- 2H-molybdenum diselenide: HSE06 computed band gap 1.39 eV [experiment: band gap = 1.1 eV (layer-type)]
- monoclinic S1 Se2 Te1 Zn4 in Cm, uniaxial strain ε = +1.2% along [010]: r2SCAN computed band gap 1.46 eV
- monoclinic Ba2 O6 Pt1 Si1 in C2/c: r2SCAN computed band gap 2.04 eV
- monoclinic C$_9$H$_{13}$NOS$_2$ in P2$_1$/m: HSE06 computed band gap 3.77 eV
- orthorhombic K1 Mg2 N4 Re1 in Pmn2$_1$: HSE06 computed band gap 3.52 eV
- monoclinic C2 I1 Li3 in Cm: r2SCAN computed band gap 3.65 eV
- monoclinic Ba2 Cu2 O6 Sb1 in C2/m: r2SCAN computed band gap 0.00 eV
- orthorhombic Ba1 S3 Te1 in Pnma: HSE06 computed band gap 2.71 eV
- Ca11Zn4In9 in Cmmm: r2SCAN computed band gap 0.00 eV
- monoclinic Ag4 Ge1 S2 Si1 Te4 in Cm, 1/1 SL: B3LYP computed band gap 1.19 eV
- rhombohedral scandium(III) telluride in R-3c: r²SCAN+rVV10 computed band gap 0.66 eV
- monoclinic P4 Pa1 Sr2 Y1 in P2/m: HSE06 computed band gap 0.77 eV
- orthorhombic Ce4 N2 Te3 in Pnma: r²SCAN+rVV10 computed band gap 0.24 eV
- Heusler ThAu$_2$In(110), thickness t = 5.0 Å: HSE06 computed band gap 0.00 eV
- chalcopyrite ZnSnP2 in I-42d, +1.6% biaxial strain in the (100) plane: DD-r²SCANH+SOC computed band gap 1.50 eV [experiment: ZnSnP2 (chalcopyrite, I-42d): band gap = 1.45 eV (300 K, direct, undoped)]
- hexagonal zirconium diselenide in P-6m2: HSE06 computed band gap 0.59 eV [experiment: ZrSe2 (P-3m1): band gap = 1.2 eV]
- orthorhombic Ba2 O3 Pu1 in Cmc2$_1$: r2SCAN computed band gap 0.50 eV
- trigonal Ba1 O6 Ru1 Ti1 in P312: HSE06 computed band gap 1.60 eV
- monoclinic Ba2 Cu2 Hf1 S5 in C2/m: HISS computed band gap 1.47 eV
- hexagonal Co1 Ge1 Nb1 in P6$_3$mc: HSE06 computed band gap 0.00 eV
- cubic F6 Li1 Lu1 Rb2 in Fm-3m: HSE06 computed band gap 9.21 eV
- tetragonal Ag1 Li1 Sc2 Te4 in I-4: HSE06 computed band gap 2.34 eV
- Mg(Ta$_x$Bi$_{1-x}$)$_2$O$_6$ (x = 0.357) in P4$_2$/mnm, randomly substituted solid solution: HSE06 computed band gap 1.96 eV
- monoclinic Mo3 Nb2 W2(001) in C2/m, thickness t = 7.0 Å: r2SCAN computed band gap 0.00 eV
- monoclinic Gd1 O4 Sb1 in C2/c: HSE06 computed band gap 4.04 eV
- ZrVW4 in F-43m: HISS computed band gap 0.00 eV
- monoclinic S2 Sb1 in C2, with the lattice vectors of AsS$_2$: HSE06+D3(BJ) computed band gap 1.12 eV
- Mg2MnN2 in C2/m: HSE06 computed band gap 0.67 eV
- trigonal Al1 As1 Ga2 Sb2 in P3m1: HISS computed band gap 0.32 eV
- monoclinic tin arsenide in C2/m: HSE06 computed band gap 0.50 eV
- defect chalcopyrite HgIn$_2$Te$_4$, structure relaxed with r2SCAN+rVV10: G0W0 from r²SCAN computed band gap 1.45 eV [experiment: band gap = 0.86 eV]
- monoclinic O4 Pa1 Ti1 in P2/c: HSE06 computed band gap 1.48 eV